DFT results

Calculations on Fe5Co6Ge [Immm] with r2SCAN meta-GGA yield a resistivity times mean free path along worst axis of 18.8 ×10⁻¹⁶ Ω m² and a spin polarisation of current of 85 %.
With r2SCAN+rVV10 shifted to the HSE06 gap, we obtain for Rb3K2CuSb2 [R-3m] a calculated onset above band gap of 0.64 eV, an onset of direct absorption at 10 per μm of 2.46 eV, a direct absorption at 589 nm of 0.71 per μm and an efficiency of an ideal solar cell 0.5 μm thick by direct absorption of 15.0 %.
Calculations on ditantalum pentoxide [#5] with r2SCAN meta-GGA yield a net magnetic moment of 0.00 μB per atom.
With r2SCAN meta-GGA, we obtain for FeRhPdCu [#216] a colour CIELAB (L*) of 85, a colour CIELAB (a*) of -1, a colour CIELAB (b*) of 2 and a colour CIELAB (C*) of 3.
Calculations on zirconium(III) iodide [#59] with r2SCAN-L yield a formation energy of -1.08 eV per atom. In the lab, ZrI3 (phase not stated) shows a formation enthalpy of -397.48 kJ/mol (298 K).
Calculations on SrGdAgSe2S [Cmcm] with r2SCAN+rVV10 yield a net magnetic moment of 0.00 μB per atom.
Calculations on Tl3NbSe4 [I-43m] with GW (G0W0@r2SCAN) yield a calculated least direct gap of 2.91 eV, a quasiparticle weight at valence top of 0.76, a quasiparticle weight at conduction bottom of 0.74, a calculated band gap with spin-orbit coupling of 2.59 eV and a calculated least direct gap with spin-orbit coupling of 2.70 eV.
With r2SCAN meta-GGA, we obtain for ordered CuGa₀.₇₅Al₀.₂₅Te₂ [#81] an electronic permittivity by r2SCAN of 10.75.
With HSE06+D3(BJ), we obtain for a nanosheet of Ni₂AsSe₂ a calculated band gap of 0.00 eV.
Calculations on Sr₂Pt₃Zn₄Sn [#115] with r2SCAN meta-GGA yield a states at Fermi level with spin-orbit coupling of 0.31 per eV per atom.
With DD-RSH-CAM, we obtain for S_Zn in Zn₃P₂S₈ [#118] (Wyck. 4h, x/a = 0, y/b = 0.5, z/c = 0.02) a transition level above valence band (+1/0) of 0.45 eV, a transition level below conduction band (+1/0) of 3.61 eV, a transition level above valence band (0/-1) of 1.99 eV, a transition level below conduction band (0/-1) of 2.07 eV, a transition level above valence band (-1/-2) of 2.25 eV and a transition level below conduction band (-1/-2) of 1.81 eV.
Calculations on CaThBr₆ [#51] with a hybrid's calculation of manganese's light (HSE06 ΔSCF on r2SCAN+U's structure, scaled to measurement) yield an energy of Mn²⁺'s emission of 1.868 eV.
With r2SCAN meta-GGA, we obtain for CaCu₂Zn [#194] a formation energy of -0.18 eV per atom.
With r2SCAN meta-GGA, we obtain for Ti₆FeTe₂ [#189] a mean Bader basin volume (Ti) of 12.9 Å³, a mean Bader basin volume (Fe) of 22.1 Å³ and a mean Bader basin volume (Te) of 28.7 Å³.
With r2SCAN+SOC, we obtain for Ta₃B₂ [#127] a density of states within about 0.4 eV of the Fermi level of 0.274 states/eV per atom.
With SG4, we obtain for CdPb₄SeTe₄ [#44] a hole mass (harmonic mean over directions) of 0.152 m_e, a shear modulus (Hill average) of 23.16 GPa, a Young's modulus (Hill average) of 58.42 GPa, a Poisson's ratio (Hill average) of 0.261 and a longitudinal speed of sound in a polycrystal of 2.984 km/s.
Calculations on TmPdGe [#44] with r2SCAN meta-GGA yield a mean Bader charge (Tm) of 1.66 e, a mean Bader charge (Pd) of -1.03 e and a mean Bader charge (Ge) of -0.64 e.
Calculations on D019 Fe₃Sn [#194] (strained +5.4% in shear between [11-20] and [0001]) with HSE06 hybrid DFT yield a net magnetic moment of 2.18 μB per atom. Experimentally, Fe3Sn (P63/mmc) has a net moment of 1.7 μB/atom (at 2 K, by SQUID magnetometry, on a single crystal).
Calculations on La4Sb2PTe [P2/m] with r2SCAN+rVV10 yield a formation energy of -1.68 eV per atom.
With r2SCAN meta-GGA, we obtain for Sr₄SiSe₂ [#12] a density of 3.90 g/cm³, an energy above competing phases of 58 meV/atom, a cohesive energy of 3.91 eV/atom and a states at Fermi level of 0.02 per eV per atom.
With r2SCAN meta-GGA, we obtain for Y₄AgSe₂S [#10] a plasma frequency of 3.10 eV, a rms Fermi velocity of 3.84 ×10⁵ m/s, a resistivity times mean free path of 21.4 ×10⁻¹⁶ Ω m², a lowest plasma frequency of 2.76 eV, a highest plasma frequency of 3.52 eV and a resistivity times mean free path along best axis of 17.0 ×10⁻¹⁶ Ω m².
Calculations on a neutral Mg vacancy (11-fold site) in BaMg6Ga4 [P-6m2] (33-atom cell) with DFT (PBEsol) yield a density of states within about 0.4 eV of the Fermi level of 0.353 states/eV per atom.
Calculations on La₃Cu₃Sb₄ [#220] with r2SCAN meta-GGA yield a density of 7.52 g/cm³, an energy above competing phases of -5 meV/atom and a cohesive energy of 4.32 eV/atom.
Calculations on Al_Zn in ZnSnSbAs [#9] (in the growth limit that most favours this defect) with r2SCAN+rVV10 with HSE06 band edges yield a formation energy with Fermi level in mid gap of 0.55 eV.